We ran DFT-PBEsol on B2PSb in R3m (+3% uniaxial strain along [0001]) and found that its mean atomic volume is 15.0 Å3/atom.
In the lab, unstrained CaF2 (Fm-3m) shows a volume of 13.59 Å³/atom (298 K, diffraction). We ran PET-OMat-S (machine-learned potential) on CaF2 in Fm-3m (-0.5% biaxial strain in the (001) plane) and found that its mean atomic volume is 13.9 Å3/atom.
When chalcopyrite copper aluminum ditelluride is calculated with PET-MAD-S 1.6 (machine-learned potential), the mean atomic volume is 27.4 Å3/atom.
We ran DFT-r2SCAN on K2ScReO6 (potassium scandium rhenium oxide) in P4mm and found that its mean atomic volume is 13.1 Å3/atom.